La$_{2}$CoRu [P2$_{1}$/m, monoclinic] was studied in DFT-r2SCAN, where its average volume per atom equals 24.8 Å^3/atom. Within DFT-PBEsol, Zr4InSnN2 [P-6m2] is found to have an average volume per atom of 16.9 Å^3/atom. Within r2SCAN+D3(BJ), C4H8N2O2Se [P-1] is found to have an average volume per atom of 9.6 Å^3/atom. Within DFT-r2SCAN, ZnMoN$_{2}$ [P6$_{3}$mc, hexagonal] is found to have an average volume per atom of 10.5 Å^3/atom. LaPd$_{3}$In$_{2}$ [Pnma, orthorhombic] was studied in DFT-r2SCAN, where its average volume per atom equals 20.1 Å^3/atom. Within DFT-r2SCAN, PtInGa [Pnma, orthorhombic] is found to have an average volume per atom of 19.7 Å^3/atom. Within DFT-HSE06, PtLiAgSb [F$\bar{4}$3m, cubic] is found to have an average volume per atom of 17.0 Å^3/atom. Na$_{6}$RhF$_{12}$ [P$\bar{1}$, triclinic] was studied in DFT-r2SCAN, where its average volume per atom equals 13.8 Å^3/atom. Within r2SCAN+U, CdZnMo$_{3}$O$_{8}$ [P6$_{3}$mc, hexagonal] is found to have an average volume per atom of 11.7 Å^3/atom. ScTiCo [P4/nmm, tetragonal] was studied in DFT-r2SCAN, where its average volume per atom equals 17.0 Å^3/atom. In$_{2}$O$_{3}$ [C2/m, monoclinic] was studied in DFT-PBEsol, where its average volume per atom equals 13.2 Å^3/atom. In experiments on In2O3 (R-3c), the volume is 12.61 Å³/atom (diffraction). Within r2SCAN+rVV10, Ba$_{8}$Rh$_{3}$Au [R$\bar{3}$m, rhombohedral] is found to have an average volume per atom of 42.3 Å^3/atom. Within r2SCAN+rVV10, LaY$_{3}$Sb$_{4}$ [Cmmm, orthorhombic] is found to have an average volume per atom of 30.9 Å^3/atom. Within vdW-DF-cx, TiRuRhAl [P4mm, tetragonal] is found to have an average volume per atom of 13.9 Å^3/atom. Ba$_{4}$HfN$_{4}$ [P$\bar{1}$, triclinic] was studied in DFT-r2SCAN, where its average volume per atom equals 22.3 Å^3/atom. AgTlSe [Pnma, orthorhombic] (ε$_{biax}$ = -1.6% in the (010) plane) was studied in PET-OMAD-S (machine-learned potential), where its average volume per atom equals 23.1 Å^3/atom. As measured, unstrained AgTlSe (Pnma) has a volume of 25.11 Å³/atom (diffraction).